According to HSE, trigonal HgZn2Si8P2 (P-3m1) has a calculated band gap of 0.68 eV. According to HSE, LuNi7O12 (Im-3) has a calculated band gap of 0.00 eV. According to HISS, orthorhombic BaEuAg2Cu2Ge4 (C222) (-1% uniaxial strain along [001]) has a calculated band gap of 0.00 eV. At the r²SCAN+rVV10 level, orthorhombic Cs5U2S4AtCl8 (Immm) shows a calculated band gap of 0.79 eV. According to HSE, tetragonal Cs2KMg2F7 (cesium potassium magnesium fluoride) (I4/mmm) has a calculated band gap of 8.63 eV. At the vdW-DF2 level, cubic Fe-Co-Zn compound FeCo2Zn (Fm-3m) shows a calculated band gap of 0.00 eV. At the HSE level, triclinic Sc4Hf3O12 (scandium hafnium oxide) (P-1) shows a calculated band gap of 6.02 eV. According to HSE, orthorhombic WAlO4 (tungsten aluminum oxide) (Cmmm) (-1.5% uniaxial strain along [001]) has a calculated band gap of 0.00 eV. At the r²SCAN level, cubic Sc-Ru-Ir compound Sc2RuIr (Fm-3m) shows a calculated band gap of 0.00 eV. At the HSE level, monoclinic Cs3KAg2Sb2 (cesium potassium silver antimonide) (Pm) shows a calculated band gap of 1.64 eV. According to HSE06+D3, rhombohedral HgCdTeS (R3m) has a calculated band gap of 0.37 eV. At the HISS level, orthorhombic cobalt monogermanide (Pnma) shows a calculated band gap of 0.00 eV. Experiment gives CoGe (P213) a band gap of 0 eV (metallic, no gap). At the evGW0@PBEsol level, GaBr2 (C2/m) shows a calculated band gap of 4.39 eV. At the rVV10 level, triclinic C10H14O4Pt (P-1) (at 6 GPa) shows a calculated band gap of 1.83 eV. At the G0W0 with spin-orbit coupling level, rhombohedral CdZnTeSe (R3m) shows a calculated band gap of 1.62 eV. According to r²SCAN, tetragonal Fe-Co-Ni compound FeCo2Ni2 (P4/m) (1 + 1 superlattice) has a calculated band gap of 0.00 eV. At the PBEsol+SOC level, tetragonal W-Fe-Ni compound WFe2Ni (P4/mmm) (+1.6% biaxial strain in the (001) plane) shows a calculated band gap of 0.00 eV. According to r²SCAN+rVV10, triclinic C15H13ClN2O3 (P-1) has a calculated band gap of 2.64 eV. According to HSE12s, tetragonal Y2O2ClI (P4mm) (on the lattice of La2O2ClI) has a calculated band gap of 4.38 eV. According to GGA-PBEsol, orthorhombic CsPdTe (cesium palladium telluride) (Pnma) has a calculated band gap of 0.00 eV. At the HSE level, monoclinic SiSeS (P21/c) shows a calculated band gap of 3.51 eV. At the r²SCAN level, rhombohedral ordered Cd0.375Zn0.625Te (R3m) (at 3 GPa) shows a calculated band gap of 1.43 eV. According to HSE, Na2CuInF7 (Pnma) has a calculated band gap of 4.74 eV. According to HSE, orthorhombic CrSbF4 (Pmn21) has a calculated band gap of 1.72 eV. At the HSE level, orthorhombic Mn6O7F5 (Amm2) shows a calculated band gap of 2.24 eV. According to HSE, GeSnSTe (R3m) has a calculated band gap of 0.72 eV. At the r²SCAN level, tetragonal Pt5PbP (platinum lead phosphide) (P4/mmm) (-2.4% biaxial strain in the (110) plane) shows a calculated band gap of 0.00 eV. According to HSE, monoclinic K2Pt(CO3)2 (C2/m) has a calculated band gap of 3.17 eV. According to HSE, chalcopyrite cadmium tin arsenide has a calculated band gap of 0.21 eV. In experiments on it, the band gap is 0.26 eV (chalcopyrite, 0 K). At the HSE level, monoclinic Cs2Se3S2 (C2/m) shows a calculated band gap of 0.00 eV. According to HSE, monoclinic C10H15NO3 (P21) has a calculated band gap of 6.17 eV. According to HSE, monoclinic MgV4O8 (magnesium vanadium oxide) (Pm) has a calculated band gap of 1.43 eV.